DFT results

## Ca₅MnO₃₃Pb₉Si₉ (space group P6̄, hexagonal)
r²SCAN+U results
energy above the ground-state hull: 0.0 meV atom⁻¹
crystallographic density D_x: 5.66 g/cc
formation energy E_f calculated with spin–orbit coupling (SOC): -2.620 eV/atom
measured: density = 5.74 g/cm³ (ganomalite, measured specific gravity)

## Cu₂NiS₈Sn₃ (space group R3̄m, rhombohedral)
r²SCAN results
energy above the ground-state hull: 0.0 meV atom⁻¹
E_coh: 3.78 eV/atom
crystallographic density D_x: 4.83 g/cc
formation energy E_f calculated with spin–orbit coupling (SOC): -0.499 eV/atom
measured: Cu2NiS8Sn3 (cubic, Fd-3m): density = 4.85 g/cm³ (X-ray density)

## TlAg2CuF6 (space group P-1)
r²SCAN+U results
energy above the ground-state hull: 30 meV atom⁻¹
crystallographic density D_x: 6.84 g/cc
formation energy E_f calculated with spin–orbit coupling (SOC): -1.611 eV/atom

## C₁₂H₁₂CdCl₂N₄ (space group P1̄, triclinic)
r²SCAN+rVV10 results
energy above the ground-state hull: 172 meV atom⁻¹
E_coh: 4.82 eV/atom
crystallographic density D_x: 2.03 g/cc

## Be₂Cm₂GeO₇ (space group P4̄2₁m, tetragonal)
r²SCAN results
energy above the ground-state hull: 0.0 meV atom⁻¹
E_coh: 6.24 eV/atom
crystallographic density D_x: 8.32 g/cc
total magnetic moment: 0.00 μB per formula unit
formation energy E_f calculated with spin–orbit coupling (SOC): -2.984 eV/atom

## Cu₃O₈Pb₂Sr₂Y (space group Pmna, orthorhombic)
r²SCAN results
energy above the ground-state hull: 9 meV atom⁻¹
E_coh: 4.91 eV/atom
crystallographic density D_x: 7.23 g/cc
formation energy E_f calculated with spin–orbit coupling (SOC): -1.899 eV/atom

## Cu₃K₇O₈ (space group P1̄, triclinic)
r²SCAN results
energy above the ground-state hull: 3 meV atom⁻¹
E_coh: 3.46 eV/atom
crystallographic density D_x: 3.13 g/cc

## RbKFeBr4 (space group P-1)
r²SCAN+U+rVV10 results
energy above the ground-state hull: 21 meV atom⁻¹
crystallographic density D_x: 3.51 g/cc

## CdO₄PbZn (space group Imma, orthorhombic)
r²SCAN results
energy above the ground-state hull: 58 meV atom⁻¹
E_coh: 3.60 eV/atom
crystallographic density D_x: 7.91 g/cc
formation energy E_f calculated with spin–orbit coupling (SOC): -1.176 eV/atom

## F₆LaSc (space group Fm3̄m, cubic)
r²SCAN results
energy above the ground-state hull: 98 meV atom⁻¹
E_coh: 5.94 eV/atom
crystallographic density D_x: 3.00 g/cc

## AlGeSe (space group R-3m)
r²SCAN+rVV10 results
energy above the ground-state hull: 12 meV atom⁻¹
E_coh: 4.08 eV/atom
crystallographic density D_x: 4.08 g/cc

## Ac₂Cs₂O₆Pu (space group C2/m, monoclinic)
r²SCAN results
energy above the ground-state hull: 50 meV atom⁻¹
E_coh: 5.53 eV/atom
crystallographic density D_x: 6.82 g/cc
formation energy E_f calculated with spin–orbit coupling (SOC): -2.929 eV/atom

## Ag₅Ca₂F₁₂ (space group P1̄, triclinic)
r²SCAN results
energy above the ground-state hull: 67 meV atom⁻¹
E_coh: 3.69 eV/atom
crystallographic density D_x: 5.21 g/cc

## Bi₅O₁₂V₂ (space group C2, monoclinic)
r²SCAN+U results
energy above the ground-state hull: 79 meV atom⁻¹
crystallographic density D_x: 8.26 g/cc
formation energy E_f calculated with spin–orbit coupling (SOC): -1.580 eV/atom

## K2MgWO2(PO4)2 (space group P1)
r²SCAN results
energy above the ground-state hull: 0.0 meV atom⁻¹
E_coh: 5.48 eV/atom
crystallographic density D_x: 3.73 g/cc
formation energy E_f calculated with spin–orbit coupling (SOC): -2.569 eV/atom

## F₃InSn (space group P2₁/m, monoclinic)
r²SCAN+rVV10 results
energy above the ground-state hull: 106 meV atom⁻¹
E_coh: 3.92 eV/atom
crystallographic density D_x: 5.27 g/cc
formation energy E_f calculated with spin–orbit coupling (SOC): -2.157 eV/atom

## Cs₂F₆Re (space group Fm3̄m, cubic)
r²SCAN results
energy above the ground-state hull: 14 meV atom⁻¹
E_coh: 4.36 eV/atom
crystallographic density D_x: 5.00 g/cc
formation energy E_f calculated with spin–orbit coupling (SOC): -2.776 eV/atom

## N₂Na₄O₂W (space group P1̄, triclinic)
r²SCAN results
energy above the ground-state hull: 0.0 meV atom⁻¹
E_coh: 4.36 eV/atom
crystallographic density D_x: 4.13 g/cc
formation energy E_f calculated with spin–orbit coupling (SOC): -1.299 eV/atom

## Bi₃Cl₄O₄Y (space group Pmm2, orthorhombic)
r²SCAN+rVV10 results
energy above the ground-state hull: 1 meV atom⁻¹
E_coh: 4.40 eV/atom
crystallographic density D_x: 6.98 g/cc
formation energy E_f calculated with spin–orbit coupling (SOC): -1.897 eV/atom

## AgCr₄InS₈ thiospinel
r²SCAN results
energy above the ground-state hull: 0.0 meV atom⁻¹
E_coh: 4.01 eV/atom
crystallographic density D_x: 4.24 g/cc

## K₂Np₃O₁₄Te₂ (space group P1̄, triclinic)
r²SCAN+U results
energy above the ground-state hull: 0.0 meV atom⁻¹
crystallographic density D_x: 5.94 g/cc

## CFLaN₂ (space group Cmcm, orthorhombic)
r²SCAN results
energy above the ground-state hull: 0.0 meV atom⁻¹
E_coh: 6.30 eV/atom
crystallographic density D_x: 4.95 g/cc

## Ac₅O₁₂Ru₂ (space group C2/m, monoclinic)
r²SCAN results
energy above the ground-state hull: 0.0 meV atom⁻¹
E_coh: 6.26 eV/atom
crystallographic density D_x: 8.05 g/cc
formation energy E_f calculated with spin–orbit coupling (SOC): -2.870 eV/atom

## CF₂SmTb (space group P3m1, trigonal)
r²SCAN results
remark: 4f levels left out
energy above the ground-state hull: 3 meV atom⁻¹
crystallographic density D_x: 7.75 g/cc

## C₁₂H₁₄O₂S (space group P1̄, triclinic)
r²SCAN+rVV10 results
energy above the ground-state hull: 175 meV atom⁻¹
E_coh: 4.78 eV/atom
crystallographic density D_x: 1.43 g/cc

## As2OS2 (space group P1)
r²SCAN+rVV10 results
energy above the ground-state hull: 52 meV atom⁻¹
E_coh: 3.52 eV/atom
crystallographic density D_x: 3.70 g/cc

## Ba₂Cu₂Nd₂O₁₁Ti₂ (space group P4/mmm, tetragonal)
r²SCAN results
remark: 4f levels left out
energy above the ground-state hull: 0.0 meV atom⁻¹
crystallographic density D_x: 6.61 g/cc
non-4f contribution to the total magnetic moment: 0.00 μB per formula unit

## AuNpO₈P₂ (space group P1̄, triclinic)
r²SCAN+U results
energy above the ground-state hull: 102 meV atom⁻¹
crystallographic density D_x: 4.95 g/cc

## AlO₄W (space group C2/m, monoclinic)
r²SCAN+U results
remark: Two compounds that might be among its lowest competing phases, W8O21 (from the Materials Project, space group Pbam, with 116 atoms in its primitive cell) and W25O73 (from the Materials Project, space group P2/c, with 196 atoms in its primitive cell), went uncalculated, so the energy above the hull may be too low
energy above the ground-state hull: 0.0 meV atom⁻¹

## BaS₃Se (space group P2₁/m, monoclinic)
r²SCAN+rVV10 results
energy above the ground-state hull: 71 meV atom⁻¹
E_coh: 3.82 eV/atom
crystallographic density D_x: 3.89 g/cc

## CoGa2I8 (space group C2/m)
r²SCAN+U+rVV10 results
energy above the ground-state hull: 9 meV atom⁻¹
crystallographic density D_x: 4.82 g/cc
formation energy E_f calculated with spin–orbit coupling (SOC): -0.449 eV/atom

## TlSO3F (space group Pnma)
r²SCAN results
energy above the ground-state hull: 0.0 meV atom⁻¹
E_coh: 3.98 eV/atom
crystallographic density D_x: 5.18 g/cc
formation energy E_f calculated with spin–orbit coupling (SOC): -1.540 eV/atom